At the r2SCAN level, NiPt in Pmma, orthorhombic shows a magnetic moment per atom of 0.68 μB per atom. Measurements on Ni0.5Pt0.5 (alloy, Fm-3m) find a saturation moment per atom of 0.22 μB (average moment per atom).

According to r2SCAN, La<sub>2</sub>Ir<sub>4</sub>SnSi<sub>3</sub> in P-4m2, tetragonal has a d<sub>NN</sub>(Ir–Si) of 2.39 angstrom, a d<sub>NN</sub>(Ir–Sn) of 2.59 angstrom and a d<sub>NN</sub>(La–Ir) of 3.20 angstrom.

At the r2SCAN+rVV10 level, Mn<sub>4</sub>CrTe<sub>8</sub> in C2/m, monoclinic shows a modulus of rigidity of 23.3 GPa, a Young's modulus E of 59.5 GPa, a negative ratio of transverse to axial strain of 0.28, a mass density of 6.44 g/cm^3, an incompressibility K of 43.7 GPa and a universal anisotropy index (5G_V/G<sub>R</sub> + K<sub>V</sub>/K<sub>R</sub> − 6) of 0.41.

According to r2SCAN+rVV10, CdGe<sub>2</sub>O<sub>5</sub> in P-1, triclinic has a mass density of 6.32 g/cm^3, an energy relative to the most stable decomposition products of 9 meV atom⁻¹ and an atomisation energy per atom of 4.73 eV per atom.

At the r2SCAN level, Rb3Ca2BiO6 in C2/m shows a r2SCAN band gap without spin-orbit coupling of 2.23 eV.

At the r2SCAN level, Sn<sub>2</sub>B<sub>2</sub>O<sub>5</sub> in P1, triclinic (remark: signs depend on the cell's orientation) shows a piezoelectric charge coefficient d21 of 1.9 pC/N, a piezoelectric charge coefficient d22 of -2.6 pC/N, a piezoelectric charge coefficient d23 of -0.8 pC/N, a piezoelectric charge coefficient d24 of 4.2 pC/N, a piezoelectric charge coefficient d25 of 1.6 pC/N and a piezoelectric charge coefficient d26 of -11.0 pC/N.

According to r2SCAN+rVV10, Pr7C3Br10 in P-1 has an enthalpy of formation of -1.70 eV per atom.

According to r2SCAN+U+rVV10 shifted to the HSE06 gap, manganese(II) hexafluoroarsenate (Mn(AsF<sub>6</sub>)<sub>2</sub>) in P-1, triclinic has a RI (long-wavelength limit) of 1.47, an ε<sub>∞</sub> of 2.17, a refractive index at 589 nm of 1.48, a Δn(λ → ∞) of 0.005, a 589 nm birefringence of 0.005 and an Abbe number of 76.

According to HSE06 with spin–orbit coupling, valence-band holes in SrBiO<sub>2</sub>(NO<sub>3</sub>) in Cm, monoclinic has a Seebeck coefficient S at T = 600 K and doping concentration 1e+18 cm⁻³ of 684 uV/K, a Seebeck coefficient S at T = 600 K and doping concentration 1e+19 cm⁻³ of 486 uV/K, a Seebeck coefficient S at T = 600 K and doping concentration 1e+20 cm⁻³ of 290 uV/K and a Seebeck coefficient S at T = 600 K and doping concentration 1e+21 cm⁻³ of 115 uV/K.

At the r2SCAN+rVV10 level, Bi<sub>3</sub>OSe<sub>3</sub> in P6<sub>3</sub>/m, hexagonal shows an enthalpy of formation of -0.54 eV per atom.

According to r2SCAN, rutile GeO2 in P42/mnm has an enthalpy of formation of -1.82 eV per atom. In experiments on GeO2 (P42/mnm), the formation enthalpy is -580.1 kJ/mol (298.15 K).

At the r2SCAN level, Ho<sub>4</sub>IrIn in F-43m, cubic shows a wavelength of the dip in reflectivity of 610 nm and a dip reflectance of 44 %.

According to HSE06, Fe(C<sub>4</sub>H<sub>4</sub>N<sub>8</sub>)(SCN)<sub>2</sub>·2H<sub>2</sub>O in P-1, triclinic has a calculated E<sub>gap</sub> of 1.84 eV.

At the MACE-MPA-0+D3(BJ) (machine-learned potential) level, K<sub>2</sub>Pt in Fm-3m, cubic shows an enthalpy of formation of 0.14 eV per atom.

According to r2SCAN with HSE06 band edges, interstitial O in Ba2Ti4O9F2 in C2/m (remark: further charges may be stable) has a ZPL (h⁺ capture at q = -2) of 2.21 eV.

According to r2SCAN+rVV10, a film of Ir(111) on CaF<sub>2</sub>(111) (remark: this method failed a lab check: a work of adhesion's change between two substrates) has an interfacial work of separation of 0.540 J/m^2, a work of adhesion W<sub>ad</sub> (at most 2γ_metal) of 0.543 J/m^2 and an equilibrium wetting angle θ<sub>eq</sub> of 144 degrees.

At the r2SCAN level, La<sub>3</sub>RuSn in P-1, triclinic shows an enthalpy of formation of -0.58 eV per atom.

According to r2SCAN, La<sub>3</sub>YO<sub>6</sub> in Ia-3, cubic has a pressure dependence ∂ν<sub>i</sub>/∂P of the highest-frequency vibration of 5.9 cm-1/GPa, a Grüneisen parameter γ<sub>i</sub> of the highest-wavenumber mode of 1.37, a smallest Gruneisen parameter of phonon modes at 50 cm-1 and above of -0.7 and a B of 123 GPa.

At the LDA level, GaAl2BSb4 in Pm shows a calculated min. direct gap of 0.318 eV.

According to r2SCAN, Ga<sub>2</sub>TeS<sub>2</sub> in I4<sub>1</sub>md, tetragonal has a binding energy E<sub>b</sub> of the Frohlich hole polaron of 50 meV and an electron Fröhlich polaron binding energy of 22 meV.

According to r2SCAN+rVV10, a film of Al(111) on Ti-terminated PbTiO<sub>3</sub>(100) (remark: this method failed its lab check) has an interfacial work of separation of 1.21 J/m^2, a work of adhesion W<sub>ad</sub> (at most 2γ_metal) of 1.21 J/m^2 and an equilibrium wetting angle θ<sub>eq</sub> of 80 degrees.

At the LDA level, MgCd<sub>3</sub>S<sub>4</sub> in P-43m, cubic shows a static dielectric constant ε<sub>0</sub> of 8.6.

At the HSE06 level, SrFe(PO4)F2 in P21/c shows a calculated E<sub>gap</sub> of 3.62 eV.

At the WC level, Sn<sub>3</sub>Te in P4/mmm, tetragonal shows a calculated E<sub>gap</sub> of 0.00 eV.